Calculated properties

| Formula | Symmetry | Case | lab value | Method | Result |
|---|---|---|---|---|---|
| WBa3O5Cl2 | Cmcm | - | - | DFT (r2SCAN) | electron DOS effective mass 4.2 m_0; effective density of states at the conduction band edge at 300 K 2.1e+20 per cm³; E_CB2 − E_CB1 0.06 eV; effective mass of a hole (m*h) 2.6 m_0; effective hole mass for density of states calculations 4.1 m_0; effective density of states in the valence band at 300 K 2.1e+20 per cm³ |
| YCo6Si6 | P6/mmm | - | - | DFT (r2SCAN) | colour parameter L* 66; CIELAB red-green coordinate a* 11; b* value -13; CIELAB chroma C* 17 |
| AgMnF6 | P-1 | - | - | r²SCAN+U | calculated band gap Eg 0.6 eV |
| NbInBaO5 | C2/c | - | - | DFT (r2SCAN) | mean atoms-in-molecules (AIM) basin volume for Ba 24.3 Å³; mean atoms-in-molecules (AIM) basin volume for In 15.1 Å³; mean atoms-in-molecules (AIM) basin volume for Nb 8.9 Å³; mean atoms-in-molecules (AIM) basin volume for O 15.4 Å³ |
| Mn17Sc2C3 | P1 | - | - | DFT (r2SCAN) | dNN(Mn–C) 1.90 Å; Mn–Mn nearest-neighbor distance 2.40 Å; dNN(Sc–C) 2.50 Å |
| Hg3H2As2O8 | C2/c | - | - | r²SCAN+rVV10 | second-order elastic constant C46 -0.4 GPa |
| ordered AlTe0.25S0.75 | Cm | - | - | HSE06+D3(BJ) | modulus of rigidity (Hill average) 18.88 GPa; Young's modulus E in the Hill approximation 47.90 GPa; ω_max(Γ) of the simulation cell 496.5 cm⁻¹; mixing enthalpy with respect to P-3m1 AlTe and P-3m1 AlS 45.78 meV per atom; polycrystalline Poisson's ratio ν (Hill average) 0.269 |
| antiperovskite Ca3BiN | Pm-3m | - | - | DFT (r2SCAN) | position of the strongest infrared absorption band 306 cm⁻¹; IR intensity of the most intense mode 4637 km/mol; sum of infrared (IR) band intensities 5180 km/mol; highest longitudinal-optic (LO) polar mode frequency 409 cm⁻¹ |
| Zn2AuLaGe | I4mm | - | - | DFT (r2SCAN) | optical dielectric constant (real part, 633 nm) 0.56; imaginary permittivity ε″ at 633 nm 24 |
| wurtzite-derived Zn2PN3 | - | +1% equibiaxial strain in (001) | unstrained Zn2PN3 (Cmc21): band gap = 3.8 eV (powder, 295 K, diffuse reflectance) | DSH | calculated band gap Eg 4.5 eV |
| ordered Ge0.2Si0.8O2 | F222 | neutral point defect V_O (site 2 of 3), 30-atom simulation cell | - | hybrid DFT (HSE06) | average nearest-neighbor outward relaxation at the defect site -0.193 Å; largest atomic shift in the host crystal 0.211 Å |
| AgPd5Mg2 | I4/mmm | - | - | DFT (r2SCAN) | volume-normalized absorption cross section of a small nanosphere in water (400–700 nm) 19 μm²/μm³; volume-normalized absorption cross section of a small nanosphere in water (700–1350 nm) 6.7 μm²/μm³ |